Values from experiment

formula, source, volume of the conventional unit cell
"Co3Sn2S2 (R-3m, hexagonal axes, Z = 3, powder XRD)", measured, "330 Å³, or 15.72 Å³ per atom"
"Mo3B2 (D5a, tetragonal, P4/mbm, 10 atoms per cell)", measured, "113.3 Å³, or 11.33 Å³ per atom"